Computed values

* InNbS$_{2}$ [P-6m2]: r2SCAN meta-GGA In-5s N(E$_{F}$) per eV per In atom 0.25, In-5p N(E$_{F}$) per eV per In atom 0.15, Nb-4d N(E$_{F}$) per eV per Nb atom 0.70, S-3p N(E$_{F}$) per eV per S atom 0.16
* Y$_{4}$IrAg [F-43m]: r2SCAN meta-GGA reflectance dip wavelength 650 nm, reflectivity at the dip 51 %
* Ca$_{2}$ZrNi$_{9}$ [R-3m]: r2SCAN meta-GGA net spin moment 0.19 μB/atom
* CaSc$_{4}$Ir$_{5}$ [P4/mmm]: r2SCAN meta-GGA imaginary part of the interband dielectric function at 0.5 eV 98, imaginary part of the interband dielectric function at 0.75 eV 80, imaginary part of the interband dielectric function at 1 eV 47, imaginary part of the interband dielectric function at 1.25 eV 29, imaginary part of the interband dielectric function at 1.5 eV 19, imaginary part of the interband dielectric function at 2 eV 9.3
* Li$_{6}$Ru$_{2}$O$_{7}$ [P-1]: r²SCAN shifted to the HSE06 gap E$_{onset}$ (direct absorption, α = 10/μm) 1.16 eV, ideal solar cell efficiency for a 0.5 μm thick absorber with direct absorption only 25.4 %
* Ag(111) contact to monolayer arsenene: r²SCAN+rVV10 work per unit area to rigidly separate the interface 0.817 J/m², monolayer–substrate separation 2.583 Å, WF of the contact 4.558 eV, sheet-induced vacuum level shift -0.425 eV
* Hf$_{3}$O$_{3}$N$_{2}$ [Cmcm]: r2SCAN meta-GGA single-crystal elastic constant C44 83.5 GPa, single-crystal elastic constant C55 116 GPa, single-crystal elastic constant C66 39.8 GPa
* Ti$_{3}$Cu$_{3}$C [Fd-3m]: r2SCAN meta-GGA (remark: metallic, and in good metals electrons carry most of the heat) K/G 2.07, longitudinal elastic wave velocity (v$_{l}$) 6.62 km s⁻¹, transverse sound velocity 3.59 km s⁻¹, mean sound velocity v$_{m}$ 4.00 km s⁻¹, Debye temp. 511 K, κ$_{min}$ 1.4 W m⁻¹ K⁻¹
* Ca$_{5}$Ga$_{6}$O$_{14}$ [Cmc2$_{1}$], valence-band holes: HSE06 + SOC maximum power factor divided by relaxation time at 300 K 10 ×10¹⁰ W/(m K² s), maximum power factor divided by relaxation time at 600 K 10 ×10¹⁰ W/(m K² s), maximum power factor divided by relaxation time at 900 K 9.8 ×10¹⁰ W/(m K² s)
* α-As$_{2}$Te$_{3}$ [C2/m], Bi$_\text{Te}$ defect (site 1 of 3), 16.7% Bi substitution: rVV10 cell length a 14.08 Å, b lattice parameter 4.205 Å, c-axis length 10.25 Å, average distance from the dopant site to its 3 nearest neighbors 2.970 Å, volume change per atom -0.863 %
* Ba$_{3}$Sc$_{2}$P$_{4}$ [C2/c]: r2SCAN meta-GGA ρ$_{calc}$ 3.72 g/cm^3, decomposition energy ΔE$_{d}$ (compound minus competing phases) 46 meV per atom, cohesive energy per atom 4.49 eV/atom
* ScHf2Pt2 [P4/mbm]: r2SCAN meta-GGA resistivity–mean free path product along the worst axis 18.8 ×10⁻¹⁶ Ω m²
* BaCuGaGe2 [I-4m2], on the lattice of BaAgGaGe2: r²SCAN+SOC N(E) within ~0.2 eV of E$_{F}$ 0.288 states/eV per atom
* wurtzite AlN [P63mc], C on N's site next to Si on Al's site: HSE06 hybrid DFT (remark: shallow levels aren't counted) most positive stable charge state 2 e, lowest stable charge state 0 e
* ZnGa$_{6}$Al$_{12}$ [R-3]: r2SCAN meta-GGA resistivity–mean free path product along the worst axis 11.7 ×10⁻¹⁶ Ω m²
* MnAl6Sn2 [P-62m]: DFT-LDA net spin moment 0.05 μB/atom
* TaV$_{2}$Mo [P4/mmm]: r2SCAN meta-GGA Ta-5d N(E$_{F}$) per eV per Ta atom 0.86, V-3d N(E$_{F}$) per eV per V atom 1.22, Mo-4d N(E$_{F}$) per eV per Mo atom 0.71
* C14H19BF2O3 [P-1]: r²SCAN+rVV10 principal component of the electric field gradient at the boron site 0.53 ×10²¹ V/m², η of the EFG at B 0.12, B quadrupolar coupling constant C$_{Q}$ (absolute value) 0.519 MHz, highest B NQR frequency 0.260 MHz
* Zr$_{3}$Ni$_{2}$Pd$_{2}$Sb$_{4}$ [Pm]: r2SCAN meta-GGA mean Bader charge on zirconium atoms 1.54 e, mean Bader charge on nickel atoms -0.44 e, mean Bader charge on palladium atoms -0.69 e, mean Bader charge on antimony atoms -0.59 e
* CdAl$_{2}$F$_{8}$ [P4$_{2}$/n]: a hybrid's calculation of manganese's light (HSE06 ΔSCF on r²SCAN+U's structure, scaled to measurement) luminescence energy of divalent manganese 2.45 eV
* MgPd5Al [P4/mmm]: r2SCAN meta-GGA DOS(E$_{F}$) 0.43 per eV per atom
* Zr$_{6}$PtSi$_{2}$ [P-62m]: r2SCAN meta-GGA imaginary part of the interband dielectric function at 3 eV 13, imaginary part of the interband dielectric function at 5 eV 10
* Ti$_{2}$Ni$_{8}$IrPtAl$_{4}$ [P4/mmm]: GGA-PBEsol ρ$_{calc}$ 9.15 g/cm^3, decomposition energy ΔE$_{d}$ (compound minus competing phases) 44 meV per atom, N(E$_{F}$) 0.37 per eV per atom
* SrSnSb [Cmcm], 121Sb Mössbauer resonance: r²SCAN+rVV10 chemical isomer shift of antimony with respect to InSb 0.50 mm/s, eQV_zz(Sb) 9.71 mm/s, principal component of the electric field gradient at the antimony site -22.1 ×10²¹ V/m², η of the EFG at Sb 0.12
* V12ZnHg3N2 [I4mm]: GGA-PBEsol N(E) within ~0.4 eV of E$_{F}$ 0.882 states/eV per atom, mixing energy relative to V$_{6}$Zn$_{2}$N and V$_{6}$Hg$_{2}$N in the P4/mmm structure -4.926 meV per atom
* YAcW$_{2}$N$_{6}$ [C2/c]: r2SCAN meta-GGA volume 15.9 A^3/atom
* ordered CsK$_{0.5}$Na$_{0.5}$Se [Ibam]: r²SCAN+rVV10 principal component of the electric field gradient at the cesium site 4.55 ×10²¹ V/m², η of the EFG at Cs 0.41, Cs quadrupolar coupling constant C$_{Q}$ (absolute value) 0.378 MHz, highest Cs NQR frequency 0.080 MHz, principal component of the electric field gradient at the potassium site -1.46 ×10²¹ V/m², η of the EFG at K 0.06
* LiMn10O20 [C2/c]: r²SCAN+U volume 10.8 A^3/atom
* tetragonal TiAl$_{3}$(112) deposited on rhombohedral LiTaO$_{3}$(11-20): r²SCAN+rVV10 shortest interatomic distance across the interface 1.81 Å, potential step due to the interface dipole 0.33 eV
* Al0.25Ga0.75N/GaN on ZnO(0001): HSE06 + SOC conduction-band edge of GaN above that of Al$_{0.25}$Ga$_{0.75}$N -0.271 eV, computed bandgap of Al$_{0.25}$Ga$_{0.75}$N 3.445 eV, computed bandgap of GaN 3.036 eV [experiment: the interface of GaN with Al0.25Ga0.75N: conduction band offset = 0.36 eV (in size)]
* LaMnInSe3 [Cmcm]: r²SCAN + SOC anisotropy constant K 0.093 MJ/m³, magneto-crystalline anisotropy energy E$_{MCA}$ 0.10 meV per magnetic atom
* HfPt$_{5}$Au$_{2}$ [I4/mmm]: r2SCAN meta-GGA average QTAIM atomic volume of Hf 11.2 Å³, average QTAIM atomic volume of Pt 17.1 Å³, average QTAIM atomic volume of Au 16.7 Å³